Simulation summary

Crystal	Symmetry	Case	Functional	Remark	Result	experiment
orthorhombic Ba₂In₅P₅	Pnma, no. 62	Vac_Ba, site 4c at 0.04 0.25 0.63, in the growth that favours it most	r2SCAN+rVV10 with HSE06 band edges	further charges may be stable	defect formation energy with EF halfway between the VBM and CBM 0.68 eV	-
rhombohedral Sc₄NiPd₂Zn	R-3m, no. 166	-	r2SCAN	-	magnitude of the Pd quadrupole coupling constant 3.02 MHz; highest NQR transition frequency for Pd 0.906 MHz; Vzz at the Zn nucleus -0.92 ×10²¹ V/m²; Zn quadrupolar asymmetry parameter ηQ 0.00; magnitude of the Zn quadrupole coupling constant 2.72 MHz; highest NQR transition frequency for Zn 0.816 MHz	-
monoclinic CuMn₃I₈	C2/m, no. 12	-	r2SCAN+U+rVV10	-	average Cu Bader charge 0.61 e; average Mn Bader charge 1.21 e; average I Bader charge -0.53 e	-
monoclinic elemental chlorine	P2₁/c, no. 14	at 4.5 GPa	LDA	-	mean atomic volume 19.3 Å³ per atom	Cl (Cmce) at ambient pressure: volume 27.89 Å³/atom (55 K, diffraction)
monoclinic C₁₀H₁₂N₂	Cc, no. 9	-	r2SCAN+rVV10	-	ΔE_hull 140 meV atom⁻¹; atomisation energy per atom 4.84 eV atom⁻¹; mass per unit volume 1.31 g/cm^3	-
monoclinic Ca₃YMn₄O₁₂	Pm, no. 6	-	HSE06	-	theoretical electronic band gap 0.00 eV	-
hexagonal BaNiCuSi	P6₃mc, no. 186	-	r2SCAN	-	partial DOS of Ba 5d states at EF per eV and Ba atom 0.52; partial DOS of Ni 3d states at EF per eV and Ni atom 0.59; partial DOS of Cu 3d states at EF per eV and Cu atom 0.12; partial DOS of Si 3p states at EF per eV and Si atom 0.44	-
monoclinic Li₂Cu₂NpS₄	C2/m, no. 12	-	r2SCAN	-	net spin moment 0.00 μB per atom	-